Computed values

crystal; symmetry; system; method; calculated direct band gap [eV]; expt.
15R-ZnS; R3m; -1.5% uniaxial strain along [1-100]; DFT-r2SCAN; 2.721; unstrained ZnS (zinc blende, F-43m): band gap 3.68 eV (direct, bulk)
Zn₃Cd₃S₅Se; #156; -; MN15-L; 1.891; -
PtCs₂Cl₂Br₂; #25; -; DFT-PBEsol; 1.884; -
Ag₂SiSe₃; #14; -; DFT-HSE06; 1.823; -
potassium bismuth hafnium oxide (KBiHf₂O₆); #146; -; BEEF-vdW; 3.680; -
magnesium zinc telluride (MgZnTe₂); #33; (010) surface, t_film = 4.4 Å; DFT-HSE06; 3.721; -
zinc telluride; #166; -; B1WC; 1.697; ZnTe (F-43m): band gap 2.3 eV (bulk)
Se; R-3; -; HSE06+D3(BJ); 2.288; Se (P3221): smallest direct gap 1.95 eV (at an unstated temperature)